formula & space group & system & experiment & functional & result \\
\hline
InAl$_{5}$AsSb$_{5}$ & P3m1, trigonal & - & - & hybrid DFT (HSE06) & calculated smallest direct gap 1.166 eV \\
CuAu-I Ga$_{0.5}$Al$_{0.5}$As & - & -2.25% equibiaxial strain in (100) & - & DFT (PBEsol) & calculated smallest direct gap 0.875 eV \\
AuCl$_{3}$ (gold(III) chloride) & P2$_{1}$/c, monoclinic & [001]–[010] shear strain: +1.5% & - & rev-vdW-DF2 & calculated smallest direct gap 1.119 eV \\
Na$_{2}$CsNbO$_{4}$ & I-42m, tetragonal & -3% equibiaxial strain in (001) & - & HISS & calculated smallest direct gap 6.245 eV; energy relative to the unstrained cell 9.359 meV/atom; mean in-plane stress, positive in tension -2.783 GPa \\
Rb$_{2}$GeCl$_{4}$ & C2/m, monoclinic & - & - & WC & calculated smallest direct gap 2.857 eV \\
C$_{8}$H$_{6}$N$_{2}$O$_{2}$S$_{4}$ & P-1, triclinic & at 6 GPa & - & HSE06+D3 & calculated smallest direct gap 1.368 eV \\
beta-cristobalite silica & I-42d, tetragonal & +1.6% equibiaxial strain in (001) & unstrained SiO2 (P42/mnm): optical gap 8.75 eV (single crystal, 290 K, optical absorption threshold) & r2SCANh & calculated smallest direct gap 7.331 eV; energy relative to the unstrained cell 0.365 meV/atom; mean in-plane stress, positive in tension 0.604 GPa \\
Rb$_{2}$LiCoCl$_{6}$ & P-3m1, trigonal & (11-20) slab, slab thickness = 6.8 Å & - & r2SCAN+rVV10 & calculated smallest direct gap 1.975 eV \\
marcasite-type FeSe2 & Pnnm & at 8 GPa & - & TM & calculated smallest direct gap 1.257 eV \\
Cd$_{2}$SCl$_{2}$ & P-3m1, trigonal & - & - & HSE06+D3(BJ) & calculated smallest direct gap 3.171 eV \\
Li$_{2}$ZnSi & F-43m, cubic & - & - & evGW@r2SCAN & calculated smallest direct gap 1.683 eV \\
Cs2TiTeO6 & Fm-3m & - & - & DFT (LDA) & calculated smallest direct gap 0.744 eV \\
HfSSe & P3m1, trigonal & at 2 GPa & - & GW (G0W0 from r2SCAN) & calculated smallest direct gap 1.995 eV \\
ordered MgS$_{0.25}$Se$_{0.75}$ & Pmm2, orthorhombic & - & - & TASK & calculated smallest direct gap 4.938 eV \\
Rb$_{2}$In$_{2}$As$_{2}$O & C2/m, monoclinic & (010) slab, slab thickness = 6.4 Å & - & hybrid DFT (HSE06) & calculated smallest direct gap 1.456 eV \\
CsTlIn$_{2}$Cl$_{4}$ & P2/m, monoclinic & - & - & AM05 & calculated smallest direct gap 2.479 eV \\